Simulation summary

crystal; space group; system; experiment; functional; remark; result
IrCo3Si4; No. 146; -; -; PBEsol+DMFT; -; electronic heat capacity coefficient γ 3.432 mJ/(mol K²)
MnFe6Al5; No. 65; -; -; PBEsol+DMFT; -; electronic heat capacity coefficient γ 123.1 mJ/(mol K²)
ZrCuSiAs; No. 129; -; -; r²SCAN, harmonic, at constant volume; -; harmonic heat capacity at 298 K by r2SCAN 92.0 J/(mol K)
Ti3GaC2; P63/mmc; element: Ga; -; r²SCAN, harmonic, at constant volume; -; harmonic heat capacity at 298 K by r2SCAN 112.8 J/(mol K)
amorphous C67B28Si5 at 2.778 g/cm³; -; -; -; r²SCAN+rVV10; a learned potential made the glass; "vibrational entropy at 300 K 0.722 k_B per atom; zero-point energy 145 meV/atom"
SnSi11; No. 25; -; -; DFT-r2SCAN; -; "lowest optical phonon at the zone centre (negative if imaginary) 76.20 cm⁻¹; mean linear thermal expansion coefficient at 300 K 2.850 10⁻⁶/K; mean Grüneisen parameter at 300 K 0.487; heat capacity at constant pressure at 300 K 243.0 J/(mol K); entropy at 298.15 K 250.1 J/(mol K)"
Co2B; No. 140; -; heat capacity 58.98 J/(mol K) (298 K); r²SCAN, quasi-harmonic to first order, at constant pressure, with the electrons' part, if any; -; heat capacity at constant pressure at 300 K by r2SCAN 63.6 J/(mol K)
Cu3SiS4; No. 121; -; -; DFT-r2SCAN; -; "energy above hull 0.0 meV/atom; cohesive energy 4.06 eV/atom; states at Fermi level 0.83 per eV per atom; unenhanced Sommerfeld coefficient 15.60 mJ/(mol K²); density 4.14 g/cm³"
Ti3Fe; No. 63; -; -; DFT-r2SCAN; -; "energy above hull 98 meV/atom; cohesive energy 4.70 eV/atom; states at Fermi level 1.12 per eV per atom; unenhanced Sommerfeld coefficient 10.56 mJ/(mol K²); density 5.30 g/cm³"
Ni13In9 with Zn on 4 of 9 In sites; -; -; -; DFT-r2SCAN; it fails the test of stability; "volume change on forming from the elements -10.4 %; heat of formation -0.118 eV/atom; energy above competing phases 0.076 eV/atom"
ThGeSe; No. 139; -; ThGeSe (phase not stated): density 8.75 g/cm³ (tetragonal, experimental density); DFT-r2SCAN; -; "energy above hull 0.0 meV/atom; cohesive energy 5.57 eV/atom; states at Fermi level 0.16 per eV per atom; unenhanced Sommerfeld coefficient 1.17 mJ/(mol K²); density 8.76 g/cm³; formation energy with spin-orbit coupling -1.446 eV/atom"
Pt4In; -; film, in (100) orientation,, ≈9-Å-thick layer, film plane {310} in the underlying cubic frame, outermost Pt exchanged for Pd; -; PBEsol+DMFT; -; electronic heat capacity coefficient γ 10.985 mJ/(mol K²)
La5Cu2Au3Al15; No. 107; -; -; DFT-r2SCAN; -; "energy above hull 1 meV/atom; cohesive energy 4.30 eV/atom; states at Fermi level 0.25 per eV per atom; unenhanced Sommerfeld coefficient 14.8 mJ/(mol K²); density 5.93 g/cm³; formation energy with spin-orbit coupling -0.651 eV/atom"
Rh4Co; No. 139; -; -; PBEsol+DMFT; -; electronic heat capacity coefficient γ 33.085 mJ/(mol K²)
Ba2CaMnSe4; No. 11; -; -; PET-OMat, harmonic, on a structure that the potential relaxed and DFT didn't; -; "ratio of the lowest phonon gap's upper edge to its lower (1 if there is no gap) by a learned potential 1; zero-point energy by a learned potential 21.9 meV per atom; vibrational entropy at 298 K by a learned potential 333.6 J/(mol K)"
SrGaN; No. 129; -; -; DFT-r2SCAN; -; "energy above hull 22 meV/atom; cohesive energy 3.86 eV/atom; states at Fermi level 0.17 per eV per atom; unenhanced Sommerfeld coefficient 1.20 mJ/(mol K²); density 5.08 g/cm³"
orthorhombic perovskite LaTmO3; -; -; -; r²SCAN, harmonic; -; "ratio of the lowest phonon gap's upper edge to its lower (1 if there is no gap) by r2SCAN 1.11; zero-point energy by r2SCAN 51.2 meV per atom; vibrational entropy at 298 K by r2SCAN 126.5 J/(mol K)"
Sc3Zr3PdTe2; No. 189; -; -; DFT-r2SCAN; -; "energy above hull 60 meV/atom; cohesive energy 4.94 eV/atom; states at Fermi level 0.95 per eV per atom; unenhanced Sommerfeld coefficient 20.16 mJ/(mol K²); density 6.56 g/cm³; formation energy with spin-orbit coupling -0.733 eV/atom"
Cu2ScInO4; No. 164; -; -; DFT-r2SCAN; -; "vibrational entropy (50 K) 18.4 J/(mol K); vibrational entropy (100 K) 55.2 J/(mol K); vibrational entropy (200 K) 124.8 J/(mol K); vibrational entropy (298 K) 182.4 J/(mol K); vibrational entropy (600 K) 304.8 J/(mol K); vibrational entropy (1000 K) 402.4 J/(mol K)"
NiPtAl2; No. 123; shear strain of +4.5% between the [100] and [001] directions; -; PBEsol+DMFT; -; electronic heat capacity coefficient γ 4.220 mJ/(mol K²)
Ba4Hf3O10; No. 139; -; -; DFT-r2SCAN; -; "volume at 300 K 15.61 Å³/atom; density at 300 K 7.79 g/cm³; static bulk modulus 143 GPa; bulk modulus at 0 K 140 GPa; bulk modulus at 300 K 137 GPa; heat capacity at constant pressure at 300 K 362 J/(mol K)"
BaLa2Fe; No. 160; -; -; PBEsol+DMFT; -; electronic heat capacity coefficient γ 14.940 mJ/(mol K²)
PtSnSe4; No. 12; -; -; r²SCAN+rVV10; -; "isochoric heat capacity (50 K) 44.4 J/(mol K); isochoric heat capacity (100 K) 99.0 J/(mol K); isochoric heat capacity (200 K) 133.8 J/(mol K); isochoric heat capacity (298 K) 142.2 J/(mol K); isochoric heat capacity (600 K) 147.6 J/(mol K); isochoric heat capacity (1000 K) 148.8 J/(mol K)"
V12O29; No. 12; -; -; DFT-r2SCAN; -; "energy above hull 28 meV/atom; cohesive energy 5.85 eV/atom; states at Fermi level 0.12 per eV per atom; unenhanced Sommerfeld coefficient 11.9 mJ/(mol K²); density 3.59 g/cm³"
YNi2Ga2C; No. 123; -; -; PBEsol+DMFT; -; electronic heat capacity coefficient γ 6.024 mJ/(mol K²)
LiFePO4; Pnma; -; standard entropy 131 J/(mol K) (powder, 298.15 K, integration of heat capacity measured from 2 K); r²SCAN+U; -; "vibrational entropy (50 K) 4.2 J/(mol K); vibrational entropy (100 K) 23.8 J/(mol K); vibrational entropy (200 K) 72.1 J/(mol K); vibrational entropy (298 K) 114.8 J/(mol K); vibrational entropy (600 K) 211.4 J/(mol K); vibrational entropy (1000 K) 293.3 J/(mol K)"
TaMoAs2; No. 44; -; -; DFT-PBEsol; -; "lowest optical phonon at the zone centre (negative if imaginary) 126.3 cm⁻¹; mean linear thermal expansion coefficient at 300 K 6.178 10⁻⁶/K; mean Grüneisen parameter at 300 K 1.537; heat capacity at constant pressure at 300 K 94.08 J/(mol K); entropy at 298.15 K 119.20 J/(mol K)"
Na4TlIn3O8; No. 166; -; -; DFT-r2SCAN; -; "isochoric heat capacity (50 K) 53 J/(mol K); isochoric heat capacity (100 K) 152 J/(mol K); isochoric heat capacity (200 K) 282 J/(mol K); isochoric heat capacity (298 K) 336 J/(mol K); isochoric heat capacity (600 K) 381 J/(mol K); isochoric heat capacity (1000 K) 392 J/(mol K)"
D03 Ta3W; Fm-3m; -; -; DFT-r2SCAN; -; "vibrational entropy (50 K) 15.6 J/(mol K); vibrational entropy (100 K) 54.4 J/(mol K); vibrational entropy (200 K) 112.8 J/(mol K); vibrational entropy (298 K) 150.8 J/(mol K); vibrational entropy (600 K) 219.2 J/(mol K); vibrational entropy (1000 K) 269.6 J/(mol K)"
Ba4Zn2Ga3; No. 12; -; -; DFT-r2SCAN; -; "energy above hull 85 meV/atom; cohesive energy 2.50 eV/atom; states at Fermi level 0.68 per eV per atom; unenhanced Sommerfeld coefficient 14.49 mJ/(mol K²); density 5.24 g/cm³"
Ba2SrO3; Immm; -; -; DFT-PBEsol; -; "lowest optical phonon at the zone centre (negative if imaginary) 72.20 cm⁻¹; mean electronic relative permittivity 4.188; mean linear thermal expansion coefficient at 300 K 14.52 10⁻⁶/K; mean Grüneisen parameter at 300 K 1.781; heat capacity at constant pressure at 300 K 142.62 J/(mol K); entropy at 298.15 K 203.16 J/(mol K)"
Tl2ThF6; P-62m; element: F; -; PET-MAD, harmonic, at constant volume, on a structure that the potential relaxed and DFT didn't; -; harmonic heat capacity at 298 K by a learned potential 207.0 J/(mol K)